Simulation summary

tetragonal B2Mo3 in P4/mbm, #127 (at 600 K) was studied in r2SCAN (remark: metallic, and in good metals electrons carry most of the heat; by r2SCAN, their part is 34 W/(m K) at 300 K; the lattice part leaves out scattering by electrons, so may be too high), where its phononic part of the thermal conductivity for heat flow along the crystallographic a axis equals 16 W/m-K, its LTC along the b-axis equals 16 W/m-K and its κph ∥ c equals 21 W/m-K. tetragonal Ge3O4 in P4_2/mbc, #135 (at 600 K) was studied in r2SCAN, where its phononic part of the thermal conductivity for heat flow along the crystallographic a axis equals 3.5 W/m-K, its LTC along the b-axis equals 3.5 W/m-K and its κph ∥ c equals 6.9 W/m-K. trigonal CrO6SmTe in P-31c, #163 (at 300 K) was studied in r2SCAN+U, where its phononic part of the thermal conductivity for heat flow along the crystallographic a axis equals 9.6 W/m-K, its LTC along the b-axis equals 9.6 W/m-K and its κph ∥ c equals 8.0 W/m-K. Within r2SCAN, spinel zinc aluminum selenide (at 600 K) is found to have a κL of 4.0 W/m-K, a phonon thermal conductivity of the isotopically pure crystal of 4.0 W/m-K, a phonon thermal conductivity for a grain size of 100 nm of 2.7 W/m-K, a lattice thermal diffusivity of 2.1 mm²/s, a ρc_v of 1.91 MJ/(m³ K) and a heat-capacity-weighted relative anharmonic linewidth (% of phonon frequency) of 4.3. Within r2SCAN, Ca10(O2)(PO4)6 in P-3 (at 300 K) is found to have a κL of 1.7 W/m-K, a phonon thermal conductivity of the isotopically pure crystal of 1.7 W/m-K, a phonon thermal conductivity for a grain size of 100 nm of 1.5 W/m-K, a lattice thermal diffusivity of 0.71 mm²/s, a ρc_v of 2.34 MJ/(m³ K) and a heat-capacity-weighted relative anharmonic linewidth (% of phonon frequency) of 3.8. ZnGeP2 in P-4m2 (at 600 K) was studied in r2SCAN, where its κL equals 23 W/m-K, its phonon thermal conductivity of the isotopically pure crystal equals 24 W/m-K, its phonon thermal conductivity for a grain size of 100 nm equals 9.9 W/m-K, its lattice thermal diffusivity equals 11 mm²/s, its ρc_v equals 2.02 MJ/(m³ K) and its heat-capacity-weighted relative anharmonic linewidth (% of phonon frequency) equals 1.4. monoclinic CuNiO12V4 in C2, #5 (at 300 K) was studied in r2SCAN+U, where its phononic part of the thermal conductivity for heat flow along the crystallographic a axis equals 2.1 W/m-K, its LTC along the b-axis equals 2.2 W/m-K and its κph ∥ c equals 2.8 W/m-K. hexagonal Ba3Fe2O9Ti in P6_3mc, #186 (at 300 K) was studied in r2SCAN+U, where its κL equals 3.3 W/m-K, its phonon thermal conductivity of the isotopically pure crystal equals 3.3 W/m-K, its phonon thermal conductivity for a grain size of 100 nm equals 2.5 W/m-K, its lattice thermal diffusivity equals 1.3 mm²/s, its ρc_v equals 2.60 MJ/(m³ K) and its heat-capacity-weighted relative anharmonic linewidth (% of phonon frequency) equals 2.8. Sr2CaTe3 in Immm (at 300 K) was studied in r2SCAN+rVV10, where its phononic part of the thermal conductivity for heat flow along the crystallographic a axis equals 6.8 W/m-K, its LTC along the b-axis equals 8.0 W/m-K and its κph ∥ c equals 6.2 W/m-K. Within r2SCAN, rhombohedral magnesium sulphide in R3m, #160 (at 600 K) is found to have a κL of 14 W/m-K, a phonon thermal conductivity of the isotopically pure crystal of 15 W/m-K, a phonon thermal conductivity for a grain size of 100 nm of 9.4 W/m-K, a lattice thermal diffusivity of 8.1 mm²/s, a ρc_v of 1.76 MJ/(m³ K) and a heat-capacity-weighted relative anharmonic linewidth (% of phonon frequency) of 1.9. weberite-type Ag2NiCrF7 in Imma (at 300 K) was studied in r2SCAN+U, where its phononic part of the thermal conductivity for heat flow along the crystallographic a axis equals 1.3 W/m-K, its LTC along the b-axis equals 1.3 W/m-K and its κph ∥ c equals 1.2 W/m-K. rhombohedral MgO6Ti2Zn in R3, #146 (at 300 K) was studied in r2SCAN, where its phononic part of the thermal conductivity for heat flow along the crystallographic a axis equals 6.7 W/m-K, its LTC along the b-axis equals 6.7 W/m-K and its κph ∥ c equals 6.0 W/m-K. Within r2SCAN, monoclinic AsCuO4Tl in C2/c, #15 (at 600 K) is found to have a κL of 0.71 W/m-K, a phonon thermal conductivity of the isotopically pure crystal of 0.71 W/m-K, a phonon thermal conductivity for a grain size of 100 nm of 0.68 W/m-K, a lattice thermal diffusivity of 0.30 mm²/s, a ρc_v of 2.38 MJ/(m³ K) and a heat-capacity-weighted relative anharmonic linewidth (% of phonon frequency) of 7.2. Within r2SCAN, rhombohedral O12Sc6Se in R-3, #148 (at 300 K) is found to have a κL of 6.5 W/m-K, a phonon thermal conductivity of the isotopically pure crystal of 6.5 W/m-K, a phonon thermal conductivity for a grain size of 100 nm of 4.6 W/m-K, a lattice thermal diffusivity of 2.3 mm²/s, a ρc_v of 2.79 MJ/(m³ K) and a heat-capacity-weighted relative anharmonic linewidth (% of phonon frequency) of 2.0. KSn2(PO4)3 in R-3 (at 600 K) was studied in r2SCAN, where its phononic part of the thermal conductivity for heat flow along the crystallographic a axis equals 1.1 W/m-K, its LTC along the b-axis equals 1.1 W/m-K and its κph ∥ c equals 1.1 W/m-K. chalcopyrite AGSe (at 300 K) was studied in r2SCAN, where its κL equals 0.83 W/m-K, its phonon thermal conductivity of the isotopically pure crystal equals 0.83 W/m-K, its phonon thermal conductivity for a grain size of 100 nm equals 0.66 W/m-K, its lattice thermal diffusivity equals 0.52 mm²/s, its ρc_v equals 1.59 MJ/(m³ K) and its heat-capacity-weighted relative anharmonic linewidth (% of phonon frequency) equals 5.1. In the lab, AgGaSe2 (I-42d) shows a thermal conductivity of 1.2 W/(m K) (295 K).